With r²SCAN, we obtain for LaNiGa (P6̄2m) a volume of 19.6 Å^3/atom. Experimentally, LaNiGa (P21/c) has a volume of 20.64 Å³/atom (diffraction).